compound, source, unit cell volume
"Tb2O2Bi (ThCr2Si2 type, I4/mmm, Z = 2, nominal starting composition Tb2O1.6Bi1.4, powder XRD Rietveld)", experimental, "202.7 Å³, or 20.27 Å³ per atom"
"Co2ScSn (Fm-3m, 16 atoms per cell, 298 K)", experimental, "237.2 Å³, or 14.82 Å³ per atom"
"Cd (hcp, P63/mmc, 2 atoms per cell, 293 K)", experimental, "42.9 Å³, or 21.45 Å³ per atom"
"CaPt2 (MgCu2 type, Fd-3m, Z = 8)", experimental, "441.4 Å³, or 18.39 Å³ per atom"
"RbLiCrO4 (P63, Z = 2, diffraction)", experimental, "236.9 Å³, or 16.92 Å³ per atom"
"Ca2SiO4 (gamma (olivine type), Pnma, Z = 4, ceramic, powder XRD)", experimental, "384.7 Å³, or 13.74 Å³ per atom"
"VB2 (AlB2 type, P6/mmm, 3 atoms per cell, approximate)", experimental, "23.77 Å³, or 7.92 Å³ per atom"
"Cs3Fe2F9 (P-62c, Z = 2, diffraction)", experimental, "516.7 Å³, or 18.45 Å³ per atom"
"Nb2SnC (P63/mmc, 8 atoms per cell)", experimental, "125.5 Å³, or 15.69 Å³ per atom"
"C12H16Cl2CuN4O8 (P-1, Z = 1, 293 K, diffraction)", experimental, "428.6 Å³, or 9.97 Å³ per atom"
"Ba2NaOsO6 (Fm-3m, Z = 4, diffraction)", experimental, "569.1 Å³, or 14.23 Å³ per atom"
"Ca7Tl3N2 (Cmmm, 24 atoms per cell, diffraction)", experimental, "592.1 Å³, or 24.67 Å³ per atom"
"TiCu4 (α, D1a, MoNi4 type, I4/m, 10 atoms per cell)", experimental, "123.5 Å³, or 12.35 Å³ per atom"
"PrRh6Ge4 (P-6m2, Z = 1, X-ray diffraction)", experimental, "170.4 Å³, or 15.49 Å³ per atom"
"GdB2Ru3 (P6/mmm, 6 atoms per cell, diffraction)", experimental, "79.02 Å³, or 13.17 Å³ per atom"
"K4Sb2N3O9F7 (Pbcn, 100 atoms per cell, diffraction)", experimental, "1544 Å³, or 15.44 Å³ per atom"
"BaZrO3 (Pm-3m, 5 atoms per cell, powder X-ray diffraction)", experimental, "73.45 Å³, or 14.69 Å³ per atom"
"Cr2N (hexagonal, P-31m, Z = 3)", experimental, "89.57 Å³, or 9.95 Å³ per atom"
"AcCl3 (hexagonal, P63/m, 8 atoms per cell)", experimental, "230.5 Å³, or 28.81 Å³ per atom"
"La10Se14O (I41/acd, 200 atoms per cell, 153 K, diffraction)", experimental, "5305 Å³, or 26.52 Å³ per atom"
"CrTe (NiAs-type hexagonal, P63/mmc, Z = 2)", experimental, "86.09 Å³, or 21.52 Å³ per atom"
"NbCo2 (MgCu2 type, Fd-3m, Z = 8)", experimental, "308.2 Å³, or 12.84 Å³ per atom"
"SnO2 (P42/mnm, 6 atoms per cell, diffraction)", experimental, "71.48 Å³, or 11.91 Å³ per atom"
"Rh (fcc, Fm-3m, 4 atoms per cell, 293 K)", experimental, "55.01 Å³, or 13.75 Å³ per atom"
"Au2MnAl (Heusler, Fm-3m, Z = 4, powder, cooled from 700 C over 6 h, X-ray diffraction)", experimental, "257 Å³, or 16.06 Å³ per atom"
"Y2Be2GeO7 (P-421m, Z = 2, diffraction)", experimental, "262.6 Å³, or 10.94 Å³ per atom"
"NaBH5N (Pbca, Z = 8, 173 K, diffraction)", experimental, "608.3 Å³, or 9.50 Å³ per atom"
"UOSe (P4/nmm, 6 atoms per cell)", experimental, "106.4 Å³, or 17.73 Å³ per atom"
"C19H21NO3 (P1, Z = 1, 100 K, diffraction)", experimental, "394.9 Å³, or 8.97 Å³ per atom"
"UAs (NaCl type, Fm-3m, Z = 4)", experimental, "191.7 Å³, or 23.96 Å³ per atom"
"CaWO4 (scheelite, I41/a, 24 atoms per cell)", experimental, "312.6 Å³, or 13.03 Å³ per atom"
"Mg24Y5 (β (bcc), I-43m, 58 atoms per cell, precipitate in Mg alloy matrix)", experimental, "1443 Å³, or 24.88 Å³ per atom"